Simulation summary

| compound | symmetry | system | observed | functional | remark | result |
|---|---|---|---|---|---|---|
| sodium cyanate | R3m | - | density = 1.937 g/cm³ (F5_1 type) | HSE06+D3 | - | calculated minimum vertical gap between the valence and conduction bands 6.20 eV; ρ_calc 1.98 g/cm3; energy relative to competing phases 118 meV/atom |
| Ra2PdO3 | Immm | - | - | r2SCAN | - | calculated minimum vertical gap between the valence and conduction bands 0.73 eV; bandgap calculated with spin–orbit coupling (SOC) 0.11 eV |
| LiCAF | P-31c | - | optical gap = 11.07 eV (VUV absorption edge at 112 nm) | r2SCAN | - | calculated minimum vertical gap between the valence and conduction bands 8.85 eV |
| Zn3Al3N5 | R3m | - | - | HSE06 | - | calculated minimum vertical gap between the valence and conduction bands 1.95 eV; ρ_calc 4.78 g/cm3; energy relative to competing phases 112 meV/atom |
| AgGaSnS4 | I-4 | - | - | HSE06 | - | calculated minimum vertical gap between the valence and conduction bands 2.59 eV; bandgap calculated with spin–orbit coupling (SOC) 2.58 eV; calculated E_g^dir (with SOC) 2.58 eV |
| RaRuTeO6 | P312 | - | - | HSE06 | - | calculated minimum vertical gap between the valence and conduction bands 2.26 eV |
| RbK2CmV2O8 | P-3m1 | - | - | HSE06 | - | calculated minimum vertical gap between the valence and conduction bands 4.73 eV; bandgap calculated with spin–orbit coupling (SOC) 4.03 eV |
| HgIr2Se4 | Fd-3m | - | - | r²SCANh | - | calculated minimum vertical gap between the valence and conduction bands 1.35 eV; bandgap calculated with spin–orbit coupling (SOC) 1.22 eV; ρ_calc 9.76 g/cm3; energy relative to competing phases -9 meV/atom |
| Cu2ZnSnSe4 | I-42m | - | Cu2ZnSnSe4 (tetragonal (kesterite or stannite), I-4): band gap = 0.93 eV (300 K, spectroscopic ellipsometry) | B3LYP | - | calculated minimum vertical gap between the valence and conduction bands 0.78 eV |
| C18H32O22Y2 | P-1 | - | - | r²SCAN+rVV10 | - | calculated minimum vertical gap between the valence and conduction bands 2.63 eV |
| HoAgTe2 | P-421m | - | - | GW (G0W0 from r²SCAN) | 4f levels left out | calculated minimum vertical gap between the valence and conduction bands 1.71 eV; QP weight at the VBM 0.78; QP weight at the CBM 0.79; bandgap calculated with spin–orbit coupling (SOC) 1.59 eV; calculated E_g^dir (with SOC) 1.64 eV |
| Mo5TeO16 | Pma2 | - | - | HSE06 | - | calculated minimum vertical gap between the valence and conduction bands 0.63 eV; bandgap calculated with spin–orbit coupling (SOC) 0.60 eV |
| neptunyl fluoride | R-3m | - | - | HSE06 | - | calculated minimum vertical gap between the valence and conduction bands 3.63 eV |
| AgNbO3 | Pbcm | on the r2SCAN structure | optical gap = 2.8 eV (roughly, at an unstated temperature, by optical absorption, on a polycrystal) | HISS | - | calculated minimum vertical gap between the valence and conduction bands 3.89 eV |
| Ba2BiSbO6 | R-3 | - | - | HSE06 | - | calculated minimum vertical gap between the valence and conduction bands 3.98 eV; bandgap calculated with spin–orbit coupling (SOC) 2.58 eV; calculated E_g^dir (with SOC) 3.70 eV |
| C9H14O2 | P21 | - | - | HSE06 | - | calculated minimum vertical gap between the valence and conduction bands 5.39 eV; bandgap calculated with spin–orbit coupling (SOC) 5.25 eV |
| LaCrF6 | R-3m | - | - | HSE06 | - | calculated minimum vertical gap between the valence and conduction bands 5.89 eV |
| AgIrS2 | P2/c | - | - | HSE06 | - | calculated minimum vertical gap between the valence and conduction bands 1.76 eV; bandgap calculated with spin–orbit coupling (SOC) 1.64 eV; calculated E_g^dir (with SOC) 1.77 eV |
| Ag3InF8 | P1 | - | - | HSE06 | - | calculated minimum vertical gap between the valence and conduction bands 0.90 eV |
| Na6Ca4(O2)(SO4)6 | P1 | - | - | HSE06 | - | calculated minimum vertical gap between the valence and conduction bands 5.16 eV |
| CsK2Mg2F7 | I4/mmm | - | - | HSE06 | - | calculated minimum vertical gap between the valence and conduction bands 8.85 eV; bandgap calculated with spin–orbit coupling (SOC) 8.47 eV; calculated E_g^dir (with SOC) 8.66 eV |
| cadmium pyrovanadate | P-1 | - | - | HSE06 | - | calculated minimum vertical gap between the valence and conduction bands 4.17 eV; bandgap calculated with spin–orbit coupling (SOC) 4.17 eV |
| CaSb2Te4 | R-3m | - | - | HSE06 | - | calculated minimum vertical gap between the valence and conduction bands 1.05 eV; bandgap calculated with spin–orbit coupling (SOC) 0.73 eV |
| Li14MgSi4 | I-42d | - | - | HSE06 | - | calculated minimum vertical gap between the valence and conduction bands 0.51 eV; bandgap calculated with spin–orbit coupling (SOC) 0.38 eV |